Crystal & Symmetry & Method & Result & experimental value \\
\hline
Ca$_{3}$Mg intermetallic & Pm-3m & PBEsol, quasi-harmonic to first order, at constant pressure & constant-pressure heat capacity at 300 K calculated with PBEsol 102.8 J/(mol K) & - \\
Zn$_{2}$(PO$_{4}$)(OH) & P-1 & r²SCAN, harmonic, at constant volume & r2SCAN harmonic phonon heat capacity at 298 K 145.8 J/(mol K) & - \\
palladium telluride (PdTe$_{2}$) & P-3m1 & PET-OMAD-S (machine-learned potential) & lowest zone-center optical phonon frequency (negative if imaginary) 70.79 cm⁻¹; α$_{V}$/3 (300 K) 13.16 10⁻⁶/K; Grüneisen parameter at 300 K 1.744; heat capacity at constant pressure (300 K) 74.16 J/(mol K); entropy at 298.15 K 125.43 J/(mol K) & linear thermal expansion coefficient = 30 10⁻⁶/K (Cd(OH)2 (C6) type, along c, 293 to 557 K, high-temperature X-ray diffraction), heat capacity = 76.74 J/(mol K) (300.74 K), standard entropy = 30.25 cal/(mol K) (298 K) \\
rock-salt RbCl & - & GGA-PBEsol & α$_{V}$/3 (300 K) 37.13 10⁻⁶/K; Grüneisen parameter at 300 K 1.603; heat capacity at constant pressure (300 K) 51.62 J/(mol K); entropy at 298.15 K 95.06 J/(mol K) & linear thermal expansion coefficient = 36 10⁻⁶/K (300 K), Grüneisen parameter = 1.44, heat capacity = 52.3 J/(mol K) (298.15 K), standard entropy = 95.9 J/(mol K) (298.15 K, evaluated compilation) \\
3C-GaP & - & GGA-PBEsol & α$_{V}$/3 (300 K) 5.001 10⁻⁶/K; Grüneisen parameter at 300 K 0.701; heat capacity at constant pressure (300 K) 43.76 J/(mol K); entropy at 298.15 K 52.42 J/(mol K) & linear thermal expansion coefficient = 5.3 10⁻⁶/K (zincblende, 300 K), Grüneisen parameter = 0.76 (high-temperature value, thermal expansion), heat capacity = 44.4 J/(mol K) (298 K), standard entropy = 12.5 cal/(mol K) (298 K) \\
ordered Cs$_{0.75}$Rb$_{0.25}$F & Pm-3m & PET-OMAD-S (machine-learned potential) & α$_{V}$/3 (300 K) 37.52 10⁻⁶/K; Grüneisen parameter at 300 K 1.775; heat capacity at constant pressure (300 K) 51.46 J/(mol K); entropy at 298.15 K 92.00 J/(mol K) & - \\
lithium strontium sulfide (Li$_{2}$SrS$_{2}$) & P-3m1 & PBEsol, harmonic, at constant volume & harmonic lattice specific heat at 298 K computed with the PBEsol functional 110.5 J/(mol K) & - \\
Li6NiCo2O6F3 & P21/c & harmonic phonons (r²SCAN+U, with PBEsol+U's Born charges) & S$_{vib}$ (298 K, r2SCAN+U) 263 J/(mol K); r2SCAN+U top-to-bottom frequency ratio of the first phonon gap (1 if gapless) 1; lowest phonon frequency ω$_{min}$ in r2SCAN+U (negative if imaginary, otherwise set to 0) 0 cm⁻¹; average vibrational frequency from r2SCAN with a Hubbard U correction 390 cm⁻¹; maximum phonon frequency (r2SCAN+U) 699 cm⁻¹; r2SCAN+U ZPE 72.6 meV/atom & - \\
Sr(OH)$_{2}$·H$_{2}$O & Pc & r²SCAN+rVV10, harmonic, at constant volume & r2SCAN harmonic phonon heat capacity at 298 K 110.4 J/(mol K) & - \\
defect chalcopyrite CdGa$_{2}$Se$_{4}$ & - & PET-OMAD-S (machine-learned potential) & lowest zone-center optical phonon frequency (negative if imaginary) 63.92 cm⁻¹; α$_{V}$/3 (300 K) 9.373 10⁻⁶/K; Grüneisen parameter at 300 K 0.632; heat capacity at constant pressure (300 K) 166.95 J/(mol K); entropy at 298.15 K 269.01 J/(mol K) & linear thermal expansion coefficient = 4.9 10⁻⁶/K (along c, 300 to 873 K) \\
cobalt beryllium phosphide (Co$_{4}$Be$_{3}$P) & P4/mmm & PBEsol, harmonic, at constant volume & harmonic lattice specific heat at 298 K computed with the PBEsol functional 155.2 J/(mol K) & - \\
thorium phosphide (ThP$_{2}$) & Pnma & PBEsol, quasi-harmonic to first order, at constant pressure & constant-pressure heat capacity at 300 K calculated with PBEsol 69.9 J/(mol K) & - \\
AlB2-type VB$_{2}$ & P6/mmm & GGA-PBEsol & lowest zone-center optical phonon frequency (negative if imaginary) 483.3 cm⁻¹; α$_{V}$/3 (300 K) 5.368 10⁻⁶/K; linear thermal expansion coefficient perpendicular to the c axis at 300 K 3.429 10⁻⁶/K; linear thermal expansivity along c at 300 K 9.246 10⁻⁶/K; Grüneisen parameter at 300 K 1.461; heat capacity at constant pressure (300 K) 45.54 J/(mol K) & linear thermal expansion coefficient = 7.5 10⁻⁶/K (293 to 1273 K), linear thermal expansion coefficient = 4.7 10⁻⁶/K (in the basal plane, 300 K, high-temperature X-ray powder diffraction), linear thermal expansion coefficient = 7.6 10⁻⁶/K (300 to 1300 K), heat capacity = 46.98 J/(mol K) (298 K) \\
ordered K$_{0.25}$Na$_{0.75}$AlSiO$_{4}$ & I-4 & a learned potential, harmonic, at constant volume, on a structure that the potential relaxed and DFT didn't & harmonic vibrational heat capacity at T = 298 K using a machine-learning force field (MLFF) 115.5 J/(mol K) & - \\
ZrSiC$_{2}$ & P3m1 & GGA-PBEsol & lowest zone-center optical phonon frequency (negative if imaginary) 165.5 cm⁻¹; α$_{V}$/3 (300 K) 3.007 10⁻⁶/K; linear thermal expansion coefficient perpendicular to the c axis at 300 K 6.207 10⁻⁶/K; linear thermal expansivity along c at 300 K -3.392 10⁻⁶/K; Grüneisen parameter at 300 K 0.688; heat capacity at constant pressure (300 K) 68.68 J/(mol K) & - \\
Ca2Ag2SbAs & P3m1 & a learned potential, quasi-harmonic to first order, at constant pressure, on a structure that the potential relaxed and DFT didn't & molar heat capacity C$_{p}$ at 300 K using a machine-learning force field 152.4 J/(mol K) & - \\
SiS$_{2}$ & P4$_{1}$2$_{1}$2 & GGA-PBEsol & lowest zone-center optical phonon frequency (negative if imaginary) 57.60 cm⁻¹; α$_{V}$/3 (300 K) 14.48 10⁻⁶/K; Grüneisen parameter at 300 K 0.702; heat capacity at constant pressure (300 K) 62.40 J/(mol K); entropy at 298.15 K 74.55 J/(mol K) & SiS2 (Ibam): heat capacity = 77.5 J/(mol K) (298 K), standard entropy = 80.33 J/(mol K) (298 K) \\
Bi4Re2O13 & P-1 & a learned potential, harmonic, at constant volume, on a structure that the potential relaxed and DFT didn't & harmonic vibrational heat capacity at T = 298 K using a machine-learning force field (MLFF) 369 J/(mol K) & - \\
AlBN$_{2}$ & P-4m2 & GGA-PBEsol & α$_{V}$/3 (300 K) 3.323 10⁻⁶/K; Grüneisen parameter at 300 K 1.001; heat capacity at constant pressure (300 K) 51.84 J/(mol K); entropy at 298.15 K 29.852 J/(mol K) & - \\
BaSb & C2/m & r²SCAN+rVV10, harmonic, at constant volume & r2SCAN harmonic phonon heat capacity at 298 K 49.2 J/(mol K) & - \\
CsInPo2 & I4/mcm & PBEsol, harmonic, at constant volume & harmonic lattice specific heat at 298 K computed with the PBEsol functional 98.4 J/(mol K) & - \\
SnOS & P2$_{1}$3 & PET-OMAD-S (machine-learned potential) & lowest zone-center optical phonon frequency (negative if imaginary) 106.3 cm⁻¹; α$_{V}$/3 (300 K) 7.709 10⁻⁶/K; Grüneisen parameter at 300 K 1.095; heat capacity at constant pressure (300 K) 64.32 J/(mol K); entropy at 298.15 K 75.66 J/(mol K) & - \\
ordered Cs$_{0.75}$Rb$_{0.25}$Br & Pm-3m & GGA-PBE & α$_{V}$/3 (300 K) 45.17 10⁻⁶/K; Grüneisen parameter at 300 K 1.728; heat capacity at constant pressure (300 K) 53.04 J/(mol K); entropy at 298.15 K 119.28 J/(mol K) & - \\
lanthanum yttrium niobium oxide (LaYNb$_{2}$O$_{8}$) & C2 & GGA-PBEsol & α$_{V}$/3 (300 K) 9.445 10⁻⁶/K; Grüneisen parameter at 300 K 1.584; heat capacity at constant pressure (300 K) 234.5 J/(mol K); entropy at 298.15 K 236.4 J/(mol K) & - \\